Q: What does HSE06 hybrid DFT give for weberite-type Na₂NiGaF₇?
A: The maximum absolute site-projected moment within Ni spheres is 1.75 Bohr magnetons.

Task: estimate the HSE06 hybrid DFT result for Rb₂PdAuO₄ (space group Amm2).
Answer: maximum absolute site-projected moment within Pd spheres 0.40 Bohr magnetons and maximum absolute site-projected moment within O spheres 0.25 Bohr magnetons

Task: estimate the HSE06 hybrid DFT result for MnHfO₄ (space group P2/c).
Answer: maximum absolute site-projected moment within Mn spheres 2.56 Bohr magnetons

Task: estimate the HSE06 hybrid DFT result for CsBaPdO₃ (space group C2/m).
Answer: maximum absolute site-projected moment within Pd spheres 0.36 Bohr magnetons and maximum absolute site-projected moment within O spheres 0.31 Bohr magnetons

Task: estimate the HSE06 hybrid DFT result for Al₄Cr₂O₉ (space group P3̄c1).
Answer: maximum absolute site-projected moment within Cr spheres 2.43 Bohr magnetons

Q: What does HSE06 hybrid DFT give for Li2PaF6 (space group P-31m)?
A: The maximum absolute site-projected moment within Pa spheres is 0.80 Bohr magnetons.

Task: estimate the HSE06 hybrid DFT result for CrMoO₃ (space group R3̄).
Answer: maximum absolute site-projected moment within Cr spheres 2.45 Bohr magnetons and maximum absolute site-projected moment within Mo spheres 1.52 Bohr magnetons

Q: What does HSE06 hybrid DFT give for Ba₆IrTe₂I₃ (space group C2/m)?
A: The maximum absolute site-projected moment within Ir spheres is 0.16 Bohr magnetons.

Q: What does HSE06 hybrid DFT give for AgMnF₅ (space group P1̄)?
A: The maximum absolute site-projected moment within Mn spheres is 3.24 Bohr magnetons and the maximum absolute site-projected moment within Ag spheres is 0.38 Bohr magnetons.

Task: estimate the HSE06 hybrid DFT result for RbFePaO5 (space group C2/c).
Answer: maximum absolute site-projected moment within Fe spheres 3.13 Bohr magnetons

Task: estimate the HSE06 hybrid DFT result for SrAg₃F₆ (space group Cmmm).
Answer: maximum absolute site-projected moment within Ag spheres 0.55 Bohr magnetons and maximum absolute site-projected moment within F spheres 0.10 Bohr magnetons

Task: estimate the HSE06 hybrid DFT result for Y₂ScVO₆ (space group R3).
Answer: maximum absolute site-projected moment within V spheres 1.54 Bohr magnetons

Task: estimate the HSE06 hybrid DFT result for BiFeCr₂O₈ (space group C2/m).
Answer: maximum absolute site-projected moment within Fe spheres 4.01 Bohr magnetons, maximum absolute site-projected moment within Cr spheres 1.71 Bohr magnetons and maximum absolute site-projected moment within O spheres 0.20 Bohr magnetons

Task: estimate the HSE06 hybrid DFT result for Nd5Mn2O12 (space group C2/m) (remark: 4f moments left out).
Answer: maximum absolute site-projected moment within Mn spheres 2.63 Bohr magnetons and maximum absolute site-projected moment within O spheres 0.18 Bohr magnetons

Task: estimate the HSE06 hybrid DFT result for LaCe(AsO4)2 (space group I-4m2).
Answer: maximum absolute site-projected moment within Ce spheres 0.95 Bohr magnetons

Task: estimate the HSE06 hybrid DFT result for RbCoRhCl₆ (space group C2).
Answer: maximum absolute site-projected moment within Co spheres 2.69 Bohr magnetons

Q: What does HSE06 hybrid DFT give for MgIrF6 (space group R-3)?
A: The maximum absolute site-projected moment within Ir spheres is 0.55 Bohr magnetons.

Task: estimate the HSE06 hybrid DFT result for Sr₄YTi₅O₁₅ (space group C2/m).
Answer: maximum absolute site-projected moment within Ti spheres 0.13 Bohr magnetons

Q: What does HSE06 hybrid DFT give for Tl₃Cu₂PdBr₈ (space group P3̄m1)?
A: The maximum absolute site-projected moment within Pd spheres is 0.70 Bohr magnetons.

Task: estimate the HSE06 hybrid DFT result for BaNi₂(PO₄)₂ (space group R3̄).
Answer: maximum absolute site-projected moment within Ni spheres 1.74 Bohr magnetons
Experimentally, BaNi2(PO4)2 (R-3) has an ordered moment of 2 μB (for Ni, 4.2 K, neutron diffraction).

Task: estimate the HSE06 hybrid DFT result for Cr3W(PO4)6 (space group P1).
Answer: maximum absolute site-projected moment within Cr spheres 1.72 Bohr magnetons

Task: estimate the HSE06 hybrid DFT result for MgMn₅Br₁₂ (space group C2/m).
Answer: maximum absolute site-projected moment within Mn spheres 4.57 Bohr magnetons

Q: What does HSE06 hybrid DFT give for LiPbCeBr₆ (space group P3̄1c)?
A: The maximum absolute site-projected moment within Ce spheres is 0.99 Bohr magnetons.

Task: estimate the HSE06 hybrid DFT result for Ba₅Ca₂Ta₃O₁₅ (space group I4/m).
Answer: maximum absolute site-projected moment within O spheres 0.21 Bohr magnetons

Q: What does HSE06 hybrid DFT give for RbOsSbO₆ (space group Imma)?
A: The maximum absolute site-projected moment within Os spheres is 0.83 Bohr magnetons.

Q: What does HSE06 hybrid DFT give for Ca₂CoReO₆ (space group P2₁/c)?
A: The maximum absolute site-projected moment within Co spheres is 2.60 Bohr magnetons and the maximum absolute site-projected moment within Re spheres is 0.41 Bohr magnetons.

Task: estimate the HSE06 hybrid DFT result for C10H16Cu3N10Zn (space group P-1).
Answer: maximum absolute site-projected moment within Cu spheres 0.70 Bohr magnetons

Q: What does HSE06 hybrid DFT give for La₂ScTiO₆ (space group P2₁/c)?
A: The maximum absolute site-projected moment within Ti spheres is 0.67 Bohr magnetons.

Q: What does HSE06 hybrid DFT give for Ba2CrN3 (space group Cmce)?
A: The maximum absolute site-projected moment within Cr spheres is 0.76 Bohr magnetons.

Task: estimate the HSE06 hybrid DFT result for Ag₂MnBr₅ (space group Cm).
Answer: maximum absolute site-projected moment within Mn spheres 4.48 Bohr magnetons, maximum absolute site-projected moment within Ag spheres 0.15 Bohr magnetons and maximum absolute site-projected moment within Br spheres 0.14 Bohr magnetons

Q: What does HSE06 hybrid DFT give for AgFeBrCl₃ (space group P1)?
A: The maximum absolute site-projected moment within Fe spheres is 3.91 Bohr magnetons, the maximum absolute site-projected moment within Cl spheres is 0.14 Bohr magnetons and the maximum absolute site-projected moment within Br spheres is 0.14 Bohr magnetons.

Task: estimate the HSE06 hybrid DFT result for SrRuO₄Cl (space group P1̄).
Answer: maximum absolute site-projected moment within Ru spheres 0.38 Bohr magnetons and maximum absolute site-projected moment within O spheres 0.15 Bohr magnetons